{"compound": "Cu₂Se₃Th", "space_group": "Cmcm, #63", "method": "HSE06 hybrid DFT", "calculated minimum direct energy gap [eV]": 2.50, "density [g/cm3]": 6.44, "energy relative to competing phases [meV per atom]": 13}
{"compound": "Cl₃KMn", "space_group": "Pm3̄m, #221", "system": "transition: Néel", "method": "r²SCAN linear response, Monte Carlo", "T_N (linear response) [K]": 163, "measured": "Cl3KMn (α): Néel temperature = 98 K"}
{"compound": "B1 ClNa", "method": "DFT (PBEsol)", "hole conductivity effective mass (directional harmonic mean) [mₑ]": 1.241, "Voigt–Reuss–Hill shear modulus [GPa]": 15.64, "modulus of elasticity (Hill average) [GPa]": 39.23, "elastic constant C11 [GPa]": 56.95, "elastic constant C12 [GPa]": 11.44, "measured": "shear modulus = 14.8 GPa (isotropic-solid value), Young's modulus = 40 GPa (polycrystal, hot forged), C11 = 49.6 GPa (single crystal, 298 K), C12 = 12.9 GPa (cubic, 298 K)"}
{"compound": "BeO₄V₂", "space_group": "Fd3̄m, #227", "method": "DFT (PBE)", "heat of formation [eV atom⁻¹]": -2.37}
{"compound": "AlPb", "space_group": "P4/mmm, #123", "method": "rSCAN", "remark": "doubtful: the cell and its end members may not have kept one structure", "mixing energy relative to Pb and Al in the Fm3̄m structure [meV per atom]": 347.0}
{"compound": "LiSe₈Sn₄", "space_group": "F4̄3m, #216", "method": "r²SCAN+rVV10", "mean atomic volume [Å^3/atom]": 25.7}
{"compound": "diamond-cubic Ge", "method": "PET-OMAD-S (machine-learned potential)", "hardness (Vickers, empirical estimate) [GPa]": 5.956, "polycrystalline longitudinal sound velocity [km s⁻¹]": 4.681, "vt (polycrystal) [km s⁻¹]": 2.731, "Debye temperature from elastic wave velocities [K]": 318.0, "measured": "Vickers hardness = 8 GPa, longitudinal speed of sound = 5.41 km/s, transverse speed of sound = 3.18 km/s (298 K, quasi-isotropic), Debye temperature = 374 K (diamond, 300 K)"}
{"compound": "ullmannite-type PdSbTe", "method": "DFT (PBEsol)", "density [g/cm3]": 8.49, "electronic density of states at the Fermi level N(EF) [per eV per atom]": 0.44}
{"compound": "Sc2InAlN4", "space_group": "R-3m", "method": "DFT (PBEsol)", "a-axis length [Å]": 3.145, "c [Å]": 30.36, "density [g/cm3]": 5.512, "average nearest-neighbor distance ⟨dNN⟩ [Å]": 2.190}
{"compound": "C₂K₂Pd", "space_group": "P3̄m1, #164", "method": "r2SCAN meta-GGA", "shear modulus G [GPa]": 16, "modulus of elasticity [GPa]": 42}
{"compound": "Cl₉Pb₃Sc", "space_group": "R3̄, #148", "method": "r2SCAN meta-GGA", "density [g/cm3]": 4.49, "energy relative to competing phases [meV per atom]": 55, "cohesive energy (E_coh) [eV atom⁻¹]": 3.52}
{"compound": "AlBrSe", "space_group": "Pca2₁, #29", "method": "r²SCAN+rVV10", "net spin moment [μ_B/atom]": 0.00}
{"compound": "Co₃Ni₂Si₁₀", "space_group": "I4/mmm, #139", "system": "(110)-plane biaxial strain: -2.4%", "method": "DFT (PBE)", "calculated E_gap [eV]": 0.00}
{"compound": "AlCoRuTa", "space_group": "P4mm, #99", "method": "DFT (PBE)", "mean density of states in a window of roughly ±0.2 eV centred on EF [states/eV per atom]": 0.567, "average Fermi velocity [10⁵ m/s]": 2.846, "direction-averaged Drude plasma frequency [eV]": 3.543, "Drude ħω_p (ab-plane component) [eV]": 4.126, "mean ρ0 × λ over crystal directions [10⁻¹⁶ Ω m²]": 14.44, "product of resistivity and electron mean free path in the ab plane [10⁻¹⁶ Ω m²]": 10.63}
{"compound": "AlGaInP₃", "space_group": "P3m1, #156", "method": "PET-OMAD-S+D3(BJ) (machine-learned potential)", "Voigt–Reuss–Hill shear modulus [GPa]": 36.50, "modulus of elasticity (Hill average) [GPa]": 94.86, "elastic constant C11 [GPa]": 133.1, "elastic constant C12 [GPa]": 53.26, "elastic constant C13 [GPa]": 46.08, "elastic constant C33 [GPa]": 153.3}
{"compound": "CaLaMg₂Si₂", "space_group": "P4mm, #99", "method": "r2SCAN meta-GGA", "maximum local magnetic moment [μ_B]": 0.21, "magnetization [T]": 0.07, "magnitude of the spin polarization at the Fermi level [%]": 87, "min(E_non-FM) − EFM [meV per magnetic atom]": 27}
{"compound": "Mo₃S₈W", "space_group": "P6̄m2, #187", "system": "neutral molybdenum-site vacancy (site 1 of 2), 48-atom cell, μi = μi(pure element)", "method": "PBE+D3(BJ)", "defect formation energy [eV]": 6.94}
{"compound": "KRuO2", "space_group": "C2/m", "method": "r²SCAN+rVV10", "remark": "the magnetic order is undecided", "maximum local magnetic moment [μ_B]": 0.64, "magnetization [T]": 0.23, "magnitude of the spin polarization at the Fermi level [%]": 100, "min(E_non-FM) − EFM [meV per magnetic atom]": 0.0}
{"compound": "MgNiSb", "space_group": "P4/nmm", "method": "r²SCAN+rVV10", "density [g/cm3]": 6.27, "energy relative to competing phases [meV per atom]": 56, "cohesive energy (E_coh) [eV atom⁻¹]": 3.55, "electronic density of states at the Fermi level N(EF) [per eV per atom]": 0.44}
{"compound": "Y2ZnN2S", "space_group": "R-3m", "system": "temperature: 300", "method": "r2SCAN meta-GGA", "proportion of heat-carrying phonon scattering due to four-phonon interactions in an r2SCAN BTE calculation at 300 K [%]": 5, "MFP below which phonons contribute 50% of κ_lat at 300 K (r²SCAN, BTE) [nm]": 74.2}
{"compound": "K₂Li₂Se₄Ti", "space_group": "P2/c, #13", "method": "r2SCAN meta-GGA", "heat of formation [eV atom⁻¹]": -1.47}
{"compound": "Pb2SSe", "space_group": "R3m", "system": "(11-20) surface, 4.2 Å film", "method": "DFT-LDA", "calculated smallest direct gap [eV]": 1.742, "measured": "bulk PbS0.5Se0.5 (alloy, Fm-3m): band gap = 0.33 eV (300 K)"}
{"compound": "D88 Si₃Ti₅", "method": "r2SCAN meta-GGA", "net spin moment [μ_B/atom]": 0.00}
{"compound": "zincite (OZn)", "system": "uniaxial [0001] strain of +1%", "method": "LDA+U", "remark": "doubtful", "uniaxial stress σ (positive in tension) [GPa]": 1.668}